r²SCAN+D4 run on ZrB12 (zirconium dodecaboride) (Fm-3m) finished: lattice parameter along the a axis = 7.374 angstrom [experimental value: a = 7.408 Å]
r²SCAN shifted to the HSE06 gap run on KMgGaF6 (Imma) finished: RI (long-wavelength limit) = 1.37, ion-clamped dielectric constant = 1.88, refractive index n (λ = 589 nm) = 1.38, Δn (long-wavelength limit) = 0.003, birefringence Δn at 589 nm = 0.004, νd = 110
r²SCAN with HSE06 band edges run on HgZn2S3 (Fdd2), zinc monovacancy (VZn), site 8a at 0 0 0.5, in the growth that favours it most (remark: further charges may be stable) finished: formation energy with the Fermi level at midgap = 1.45 eV
r2SCAN run on Er3CuGeS7 (P6_3), at 600 K finished: lattice thermal conductivity along the a axis within a single 100 nm grain = 0.80 W m-1 K-1, lattice thermal conductivity κL of an individual 100 nm crystallite along the b axis = 0.80 W m-1 K-1, κL ∥ c (within one 100 nm grain) = 0.91 W m-1 K-1
HSE06 run on KSr3Zn2 (P4mm) finished: D(E) averaged from about 0.2 eV below to about 0.2 eV above EF = 0.841 states/eV per atom
LDA+U run on LiFePb2O6 (I4/m) finished: magnetic moment per atom = 0.2 Bohr magnetons per atom
r²SCAN+rVV10 run on C17H14Cu2I2NP (P-1) finished: second-order elastic constant C24 = 1.8 GPa, second-order elastic constant C25 = 0.4 GPa, second-order elastic constant C26 = -1.6 GPa, second-order elastic constant C34 = 0.9 GPa, second-order elastic constant C35 = -1.0 GPa, second-order elastic constant C36 = 2.1 GPa
r2SCAN run on LiLaSn2 (Cmcm) finished: (ρλ)_max (worst transport axis) = 75.8 ×10⁻¹⁶ Ω m²
HSE06 run on Ca3LaMn2Ir2O12 (P1) finished: calculated smallest direct gap = 0.23 eV
r²SCAN+rVV10 run on Cs2CaEuBi2 (P-4m2) finished: me* in the ab plane = 0.24 mₑ, electron m* (∥ c) = 0.30 mₑ
r2SCAN run on MgGa2SnN4 (Pc) finished: ρ_calc = 5.60 g/cm3, energy relative to competing phases = 14 meV per atom, cohesive energy = 4.29 eV atom⁻¹
r²SCAN shifted to the HSE06 gap run on HoCuS2 (Pnma) (remark: 4f levels left out) finished: calculated absorption onset energy minus bandgap = 0.31 eV, E_onset (direct absorption, α = 10/μm) = 3.31 eV, absorption coefficient at 589 nm from direct transitions = 0.00 per μm, η_max of an ideal 0.5 μm thick solar cell (direct transitions only) = 4.9 %